First-principles data

NaPrP2S6 (P21/c) by self-consistent phonons (a learned potential corrected by r2SCAN, on DFT's structure as the potential relaxed it when warm) → vibrational free energy at 300 K from SCPH with an r2SCAN-corrected potential 0.7 meV/atom, SCPH atomic volume at 300 K using an r2SCAN-corrected potential 23.31 A^3/atom, anharmonicity score σ^A at 300 K from SCPH using an r2SCAN-corrected MLIP 0.2 [measured: volume 22.27 Å³/atom (298 K, diffraction)]